## NaNpSnBr6 (P-31c)
r²SCAN+U results
magnetisation: 0.15 T

## NbBr3F6 (P-1)
r²SCAN+rVV10 results
mean Bader basin volume (Nb): 8.5 Å³
mean Bader basin volume (Br): 30.2 Å³
mean Bader basin volume (F): 15.8 Å³

## Li6CuCl8 (I4/mmm)
r²SCAN results
volume: 17.7 Å³ per atom

## ZrSeS2 (P21/m)
HSE06 results
calculated layer band gap: 1.34 eV

## MoAl5 (P6_322)
HSE06 results
volume: 15.2 Å³ per atom
experiment: volume 15.43 Å³/atom (diffraction)

## Cs2WSe4 (Pnma)
r²SCAN+rVV10 results
electron density of states mass: 1.3 m_e
effective density of conduction states at 300 K: 3.5e+19 per cm³
distance to the next conduction band: 0.05 eV
hole mass: 1.6 m_e
hole density of states mass: 2.6 m_e
effective density of valence states at 300 K: 1e+20 per cm³

## CaSnF6 (Fm-3m), vacancy on the F sublattice, in the growth that favours it most
r²SCAN with HSE06 band edges results
formation energy with Fermi level at valence band top (charge +1): -3.25 eV
formation energy with Fermi level at valence band top (charge 0): 1.88 eV
formation energy with Fermi level at valence band top (charge -1): 8.12 eV

## La3Ni3Bi (P6_3/m)
r²SCAN results
formation energy: -0.56 eV per atom